DFT results

Task: estimate the r2SCAN result for HfTiCN [#160].
Answer: wavelength (dip in reflectance) 570 nm and reflectance (dip in reflectance) 22 %

Task: estimate the r2SCAN result for Ca2Bi2O5 [#14].
Answer: distance to the next valence band 0.00 eV

Task: estimate the r²SCAN+rVV10 result for TlSrPuBr6 [P-31c].
Answer: magnetisation 0.17 T

Task: estimate the r²SCAN+rVV10 result for GeSeS glass (atomic ratio Ge:Se:S = 9:67:24) (remark: a learned potential made the glass).
Answer: harmonic heat capacity (500 K) 0.362 J/(g K) and harmonic heat capacity (600 K) 0.365 J/(g K)

Task: estimate the r²SCAN+rVV10 result for the CsCl-type BaTe(110) surface (BaTe termination above BaTe).
Answer: outer atoms move out from slab middle (Ba) -0.12 Å and outer atoms move out from slab middle (Te) 0.01 Å

Q: What does r²SCANh give for m-Nb12O29?
A: The volume is 14.0 Å³/atom.
Experimentally, it has a volume of 13.96 Å³/atom (diffraction).

Q: What does r2SCAN give for Hf2Au3 [I4/mmm]?
A: The states at the Fermi level is 0.66 per eV per atom.

Task: estimate the HSE06+BSE result for HfSiO4 [#141].
Answer: binding energy of the lowest direct exciton 0.999 eV, energy of the lowest bright exciton 6.639 eV and refractive index at 589 nm with excitons 1.987

Task: estimate the r²SCAN+SOC result for electrons in BaPdS2 [Cmcm] (remark: The undoped crystal's own electrons and holes change the coefficient by 10 μV/K or more up to 10¹⁹ per cm³ at 600 K and up to 10²⁰ at 900 K, and the second set's often at heavier doping and lower temperature too. Those values hang on the gap, and on giving electrons and holes the same relaxation time. r2SCAN usually makes a gap too narrow. HSE06 gives these bands a gap of 1.19 eV).
Answer: highest power factor over relaxation time (with a coefficient of at least 100 microvolt per K, 300 K) 15 ×10¹⁰ W/(m K² s)

Task: estimate the r2SCAN result for the MnCo2Ga3(102) surface [#123].
Answer: work function 4.46 eV

Q: What does HSE06 give for amorphous Sr60Si35Al5 oxynitride with 16% N (remark: a learned potential made the glass)?
A: The theoretical gap with tail states is 3.691 eV.

Q: What does r2SCAN give for KLaCdO3 [#11]?
A: The distance to the next valence band is 0.00 eV.

Task: estimate the r2SCAN result for Sr2Cu2Sn3 [#63].
Answer: interband ε2 (0.5 eV) 27, interband ε2 (0.75 eV) 21, interband ε2 (1 eV) 14, interband ε2 (1.25 eV) 9.8, interband ε2 (1.5 eV) 14 and interband ε2 (2 eV) 21

Task: estimate the r²SCAN+rVV10 result for RbLuPo2 [#166].
Answer: formation energy -1.28 eV/atom

Q: What does r²SCAN+rVV10 give for K3TlNp2S6 [#12]?
A: The formation energy is -1.59 eV/atom.

Q: What does r²SCAN+rVV10 give for the (010) surface of Ba2SnS4 [P21/c] (ending in S over S, from the bulk band edges)?
A: The surface ionization energy is 5.97 eV.

Q: What does r²SCAN with HSE06 band edges give for vanadium on the Mg site in rock salt MgS [#225]?
A: The zero phonon line (electron capture at charge +1) is 2.35 eV, the relaxation energy (electron capture at charge +1) is 0.49 eV, the mean phonon energy (electron capture at charge +1) is 42 meV, the lower bound on the Huang Rhys factor (electron capture at charge +1) is 11.8, the classical barrier to nonradiative capture (electron capture at charge +1) is 1.75 eV and the emission peak if radiative (electron capture at charge +1) is 1.86 eV.

Task: estimate the r2SCAN result for BaNi2Sb2 [#139].
Answer: electrons per atom (filled shells, Ba 5p) 6.0, band centre from the Fermi level (filled shells, Ba 5p) -13.62 eV, electrons per atom (filled shells, Ni 3d) 9.0, band centre from the Fermi level (filled shells, Ni 3d) -1.74 eV, electrons per atom (filled shells, Sb 5s) 1.7 and band centre from the Fermi level (filled shells, Sb 5s) -9.86 eV

Task: estimate the PET-MAD (a learned potential that was trained on r²SCAN), at its own relaxed structure and not DFT's result for FeB-type ZrSi.
Answer: formation energy -1.00 eV/atom
Experimentally, it has a formation enthalpy of -35.3 kcal/mol (B27, 298 K).

Q: What does PBEsol give for L12 TiPd3 [#221] (+1.5% biaxial strain in (111), no Poisson relaxation) (remark: doubtful: the average over energy may be far from the value at the Fermi level itself, and can even change the other way)?
A: The density of states within about 0.2 eV of the Fermi level is 0.609 states/eV per atom.

Task: estimate the a dielectric-dependent hybrid+SOC result for the KTaO3/SrHf0.5Ti0.5O3 interface, (001) orientation, at the in-plane lattice constant of KTaO3.
Answer: hole barrier from the first layer into the second 0.111 eV, theoretical first layer's gap 3.775 eV and theoretical second layer's gap 4.735 eV

Q: What does HSE06+SOC give for electron carriers in ScInO3 [#148]?
A: The Seebeck coefficient at 300 K (doping 1e+18 per cm³) is -389 μV/K, the Seebeck coefficient at 300 K (doping 1e+19 per cm³) is -200 μV/K and the Seebeck coefficient at 300 K (doping 1e+20 per cm³) is -62 μV/K.

Q: What does HSE06+D3 give for ZrSe2 [#187]?
A: The volume is 26.2 Å³/atom.

Q: What does r2SCAN give for NaRe2O6 [#123]?
A: The mean surface energy of the equilibrium shape is 1.097 J/m², the share of the equilibrium shape on its main form of face is 54 %, the flatness of the equilibrium shape is 1, the elongation of the equilibrium shape is 1.08, the sphericity of the equilibrium shape is 0.93 and the formation energy of a 5 nm particle is -1.736 eV per atom.

Task: estimate the r2SCAN result for Mg6Ir11B6 [#47].
Answer: reflectance (450 nm) 42 %, reflectance (550 nm) 47 %, reflectance (633 nm) 49 % and reflectance (650 nm) 49 %

Task: estimate the r²SCAN+rVV10 result for LiY2MgSn2Bi2 [#115].
Answer: bulk modulus 54 GPa

Q: What does r²SCAN+rVV10 give for Ge4SbTe5 [#71]?
A: The reflectance (450 nm) is 82 %, the reflectance (550 nm) is 80 %, the reflectance (633 nm) is 81 % and the reflectance (650 nm) is 81 %.

Task: estimate the r2SCAN result for Ti3Ru5 [#187] (with the lattice vectors of Mo3Ru5).
Answer: density of states within about 0.2 eV of the Fermi level 1.045 states/eV per atom

Q: What does r²SCAN+rVV10 give for KAuSe [#63] (for T = 300 K)?
A: The isochoric heat capacity is 1.41 MJ/(m³ K) and the cubic forces at classical thermal displacements percent of harmonic is 25.

Q: What does r²SCAN+U shifted to the HSE06 gap give for Na4LiFeF8 [Cmmm]?
A: The onset of direct absorption at 1 per μm is 6.05 eV, the theoretical onset above band gap is 0.94 eV, the onset of direct absorption at 10 per μm is 6.12 eV, the direct absorption at 589 nm is 0.00 per μm and the efficiency of an ideal solar cell 0.5 μm thick by direct absorption is 0.0 %.

Task: estimate the r2SCAN result for Sr2AuZn2 [C2/m].
Answer: states at the Fermi level per eV per atom of its element (Sr 4d) 0.68, states at the Fermi level per eV per atom of its element (Au 5d) 0.044 and states at the Fermi level per eV per atom of its element (Zn 3d) 0.005

Task: estimate the r2SCAN result for La6CoRuSn2 [#139].
Answer: resistivity times mean free path along worst axis 19.5 ×10⁻¹⁶ Ω m²